Simulation summary

crystal, space group, case, experimental value, method, remark, volume per atom [Å^3/atom]
Cs4Na2Li2TeSe3, Fmm2, -, -, PET-OMat-S (machine-learned potential), -, 34.3
monoclinic UH₂I₂Cl₂, No. 12, -, -, r²SCAN+rVV10, -, 30.2
orthorhombic Zr₂Pd₃Si₄, No. 64, -, -, r²SCAN, -, 15.5
orthorhombic Y₂BeO₄, No. 70, -, Y2BeO4 (Pnma): volume = 12.98 Å³/atom (diffraction), r²SCAN, -, 12.3
tetragonal SrGa₂B₂N, No. 139, at 5 GPa, -, r²SCAN, -, 12.9
triclinic NbS₂F₂, No. 2, -, -, r²SCAN+rVV10, -, 16.6
orthorhombic BaSrCa₅Bi₂SiO₆, No. 38, -, -, r²SCAN, -, 20.2
monoclinic SrPb₅Te₆, No. 12, (010)-plane biaxial strain: +3%, -, GGA-PBEsol, -, 35.3
tetragonal MgNbPd₂, No. 123, -, -, r²SCAN, -, 15.8
orthorhombic TaMnNi₅Rh, No. 47, uniaxial strain ε = +1.6% along [010], -, SCAN, -, 12.0
NaBiPaS4, Imma, -, -, r²SCAN+rVV10, -, 28.0
rhombohedral BaSnF₆, No. 148, -, -, SOGGA11, doubtful, 19.6
K2CaZnAs2, Ibam, -, -, r²SCAN+rVV10, -, 28.0
HfOsCoGa, F-43m, -, -, HSE, -, 14.5
tetragonal Sn₅Ge₄Si, No. 82, -, -, DFT-LDA, -, 27.0
monoclinic Na₂TlPuCl₈, No. 10, -, -, r²SCAN+rVV10, -, 26.9
triclinic C₁₈H₁₀Cl₂, No. 2, -, "volume = 10.80 Å³/atom (293 K, diffraction)", rVV10, doubtful: the cell isn't fully relaxed, 10.3
Au2Bi2ZrO4Se2, I4/mmm, -, -, rev-vdW-DF2, -, 16.7
monoclinic K₂Sn₂Se₅, No. 15, -, -, r²SCAN+rVV10, -, 29.6
tetragonal LuMn₂Ge₂, No. 139, -, -, r²SCAN, -, 17.5
rhombohedral Cd₃HgS₂Se₂, No. 160, -, -, r²SCAN, -, 27.2
monoclinic Pb₄Te₃I₂, No. 12, -, -, r²SCAN+rVV10, -, 37.7
hexagonal WSi₂, No. 194, -, WSi2 (I4/mmm): volume = 13.48 Å³/atom (diffraction), rev-vdW-DF2, -, 15.7
monoclinic Gd₅O₄(TeO₃)₂Br₃, No. 12, -, -, r²SCAN, -, 18.0
triclinic SrTaSO₇, No. 1, -, -, r²SCAN, -, 13.8
cubic Fe, No. 225, at 5 GPa, Fe (Fm-3m) at ambient pressure: volume = 11.58 Å³/atom (diffraction), vdW-DF2, doubtful, 10.7
monoclinic Ca₂Pt₆Si, No. 12, -, -, GGA-PBEsol, -, 17.3
monoclinic Ba₈Mn₈O₂₁, No. 6, -, -, r²SCAN+U, -, 14.2
orthorhombic RbBePO₄, No. 33, -, -, HSE, -, 13.4
body-centered cubic Ba, -, -, "volume = 62.50 Å³/atom (5 K, diffraction)", revPBE, -, 67.0
tetragonal TiNbNi₁₄, No. 123, -, -, r²SCAN, -, 11.1
cubic Ti₆SiAs, No. 200, -, -, HSE, -, 15.5